1. KSbI4 (No. 12): r²SCAN+rVV10 shifted to the HSE06 gap theoretical onset above band gap 0.27 eV, onset of direct absorption at 10 per μm 2.76 eV, direct absorption at 589 nm 0.00 per μm, efficiency of an ideal solar cell 0.5 μm thick by direct absorption 14.3 %
2. RbPSe2S (No. 71), at a temperature of 300 K: r²SCAN+rVV10 median speed (heat carriers along the worst direction) 1.1 km/s, median lifetime (heat carriers along the worst direction) 6.3 ps
3. Mg2Ni3Sb (No. 166): r2SCAN plasma frequency 4.69 eV, rms Fermi velocity 4.83 ×10⁵ m/s, resistivity times mean free path 12.0 ×10⁻¹⁶ Ω m², lowest plasma frequency 3.36 eV, highest plasma frequency 6.59 eV, resistivity times mean free path along best axis 6.71 ×10⁻¹⁶ Ω m²
4. LaSF (No. 187): HSE06 theoretical least direct gap 2.56 eV, theoretical band gap with spin-orbit coupling 2.51 eV; vs lab value: LaSF (P4/nmm): band gap = 2.8 eV (optical absorption edge); LaSF (tetragonal, PbFCl type, P4/nmm): optical gap = 3.0 eV (diffuse reflectance)
5. TlIr2F11 (No. 72): r2SCAN mean Bader charge (Tl) 0.98 e, mean Bader charge (Ir) 2.51 e, mean Bader charge (F) -0.55 e
6. TaIrCuAl (No. 216): r2SCAN volume 14.6 Å³/atom
7. wurtzite-derived Mg2SbN3(010) surface: r2SCAN surface energy 1.53 J/m2
8. KLiNpCl5 (C2/c): r²SCAN+rVV10 sizes of spin moments (with spin-orbit coupling, Np) 3.56 μB, net spin moment (with spin-orbit coupling) 3.88 μB per formula unit
9. BiCdS2Br (No. 12), conduction electrons: HSE06 + SOC Seebeck coefficient at 600 K (doping 1e+18 per cm³) -610 μV/K, Seebeck coefficient at 600 K (doping 1e+19 per cm³) -413 μV/K, Seebeck coefficient at 600 K (doping 1e+20 per cm³) -222 μV/K, Seebeck coefficient at 600 K (doping 1e+21 per cm³) -47 μV/K
10. PuCo2 (Fd-3m), Pd substituting for Co, 1 in 16: PBEsol (remark: doubtful) lattice constant a 6.978 Å, mean distance from the doped site to its 6 nearest neighbours 2.534 Å, change in volume per atom 2.473 %
11. HfO2 (Pca21), Al on Hf's site next to Sc on Hf's site: r2SCAN (remark: the host may rearrange around Al_Hf–Sc_Hf(0)) metastable transition level above valence band (0/-1) 0.74 eV
12. cubic Mn2FeGa: HSE12 (remark: doubtful) lowest optical phonon at the zone centre (negative if imaginary) 151.4 cm⁻¹